Crystal  Space group  System  Method  Result  expt.
AgRhSnS4  Imma  at 600 K  DFT (r2SCAN)  κ_lat (a axis) 2.3 W m⁻¹ K⁻¹; b-axis lattice thermal conductivity 2.2 W m⁻¹ K⁻¹; κL along c 2.0 W m⁻¹ K⁻¹  -
ZnSnAsP  I2_12_12_1  temperature: 300 K  DFT (r2SCAN)  κph 24 W m⁻¹ K⁻¹; lattice thermal conductivity without isotope scattering 25 W m⁻¹ K⁻¹; lattice thermal conductivity including grain-boundary scattering (100 nm grains) 6.4 W m⁻¹ K⁻¹; lattice contribution to the thermal diffusivity 15 mm²/s; constant-volume heat capacity 1.60 MJ/(m³ K); anharmonic phonon linewidth as a percentage of phonon frequency (weighted by heat capacity) 0.86  ZnSnAsP (alloy, I-42d): thermal conductivity 2.3 W/(m K) (300 K, flash thermal diffusivity)
MgZnSi2P4  I-4  temperature: 300 K  DFT (r2SCAN)  κ_lat (a axis) 19 W m⁻¹ K⁻¹; b-axis lattice thermal conductivity 19 W m⁻¹ K⁻¹; κL along c 20 W m⁻¹ K⁻¹  -
CaMg2Ti2O7  Cmc2_1  temperature: 600 K  DFT (r2SCAN)  κph 2.7 W m⁻¹ K⁻¹; lattice thermal conductivity without isotope scattering 2.7 W m⁻¹ K⁻¹; lattice thermal conductivity including grain-boundary scattering (100 nm grains) 2.5 W m⁻¹ K⁻¹; lattice contribution to the thermal diffusivity 0.76 mm²/s; constant-volume heat capacity 3.61 MJ/(m³ K); anharmonic phonon linewidth as a percentage of phonon frequency (weighted by heat capacity) 7.7  -
ZnInPS  R3m  temperature: 300 K  DFT (r2SCAN)  κ_lat (a axis) 12 W m⁻¹ K⁻¹; b-axis lattice thermal conductivity 12 W m⁻¹ K⁻¹; κL along c 15 W m⁻¹ K⁻¹  -
MnPtSbO6  C2/c  temperature: 300 K  r²SCAN+U  κph 13 W m⁻¹ K⁻¹; lattice thermal conductivity without isotope scattering 13 W m⁻¹ K⁻¹; lattice thermal conductivity including grain-boundary scattering (100 nm grains) 7.9 W m⁻¹ K⁻¹; lattice contribution to the thermal diffusivity 4.6 mm²/s; constant-volume heat capacity 2.75 MJ/(m³ K); anharmonic phonon linewidth as a percentage of phonon frequency (weighted by heat capacity) 0.84  -
aluminum titanate (Al2TiO5)  Cmc2_1  temperature: 300 K  DFT (r2SCAN)  κph 6.6 W m⁻¹ K⁻¹; lattice thermal conductivity without isotope scattering 6.6 W m⁻¹ K⁻¹; lattice thermal conductivity including grain-boundary scattering (100 nm grains) 3.9 W m⁻¹ K⁻¹; lattice contribution to the thermal diffusivity 2.4 mm²/s; constant-volume heat capacity 2.76 MJ/(m³ K); anharmonic phonon linewidth as a percentage of phonon frequency (weighted by heat capacity) 5.2  Al2TiO5 (Cmcm): thermal conductivity 2 W/(m K)
Y4GeO8  Pnma  temperature: 600 K  DFT (r2SCAN)  κ_lat (a axis) 1.6 W m⁻¹ K⁻¹; b-axis lattice thermal conductivity 2.3 W m⁻¹ K⁻¹; κL along c 2.0 W m⁻¹ K⁻¹  -
Ca4P2Te  I-42d  temperature: 300 K  r²SCAN+rVV10  κph 1.9 W m⁻¹ K⁻¹; lattice thermal conductivity without isotope scattering 1.9 W m⁻¹ K⁻¹; lattice thermal conductivity including grain-boundary scattering (100 nm grains) 1.5 W m⁻¹ K⁻¹; lattice contribution to the thermal diffusivity 1.2 mm²/s; constant-volume heat capacity 1.53 MJ/(m³ K); anharmonic phonon linewidth as a percentage of phonon frequency (weighted by heat capacity) 2.0  -
Cs2Se3  Cmc2_1  temperature: 300 K  r²SCAN+rVV10  κph 0.55 W m⁻¹ K⁻¹; lattice thermal conductivity without isotope scattering 0.55 W m⁻¹ K⁻¹; lattice thermal conductivity including grain-boundary scattering (100 nm grains) 0.46 W m⁻¹ K⁻¹; lattice contribution to the thermal diffusivity 0.50 mm²/s; constant-volume heat capacity 1.09 MJ/(m³ K); anharmonic phonon linewidth as a percentage of phonon frequency (weighted by heat capacity) 4.9  -
MnZrO3  R3c  at 600 K  r²SCAN+U  κ_lat (a axis) 3.5 W m⁻¹ K⁻¹; b-axis lattice thermal conductivity 3.5 W m⁻¹ K⁻¹; κL along c 3.8 W m⁻¹ K⁻¹  -
Y2Ag2Se3S  Cm  temperature: 300 K  DFT (r2SCAN)  κph 1.5 W m⁻¹ K⁻¹; lattice thermal conductivity without isotope scattering 1.5 W m⁻¹ K⁻¹; lattice thermal conductivity including grain-boundary scattering (100 nm grains) 1.1 W m⁻¹ K⁻¹; lattice contribution to the thermal diffusivity 0.87 mm²/s; constant-volume heat capacity 1.67 MJ/(m³ K); anharmonic phonon linewidth as a percentage of phonon frequency (weighted by heat capacity) 4.0  -
InAlP2  I-42d  temperature: 300 K  DFT (r2SCAN)  κph 28 W m⁻¹ K⁻¹; lattice thermal conductivity without isotope scattering 28 W m⁻¹ K⁻¹; lattice thermal conductivity including grain-boundary scattering (100 nm grains) 6.6 W m⁻¹ K⁻¹; lattice contribution to the thermal diffusivity 18 mm²/s; constant-volume heat capacity 1.56 MJ/(m³ K); anharmonic phonon linewidth as a percentage of phonon frequency (weighted by heat capacity) 0.57  -
Ca3CuIrO6  C2/c  temperature: 600 K  DFT (r2SCAN)  κ_lat (a axis) 2.1 W m⁻¹ K⁻¹; b-axis lattice thermal conductivity 1.3 W m⁻¹ K⁻¹; κL along c 2.0 W m⁻¹ K⁻¹  -
double perovskite YNMO  -  temperature: 600 K  r²SCAN+U  κph 3.8 W m⁻¹ K⁻¹; lattice thermal conductivity without isotope scattering 3.8 W m⁻¹ K⁻¹; lattice thermal conductivity including grain-boundary scattering (100 nm grains) 3.0 W m⁻¹ K⁻¹; lattice contribution to the thermal diffusivity 1.1 mm²/s; constant-volume heat capacity 3.55 MJ/(m³ K); anharmonic phonon linewidth as a percentage of phonon frequency (weighted by heat capacity) 3.6  -
Ca2YbRuO6  P2_1/c  temperature: 300 K  DFT (r2SCAN)  κ_lat (a axis) 3.8 W m⁻¹ K⁻¹; b-axis lattice thermal conductivity 3.7 W m⁻¹ K⁻¹; κL along c 3.9 W m⁻¹ K⁻¹  -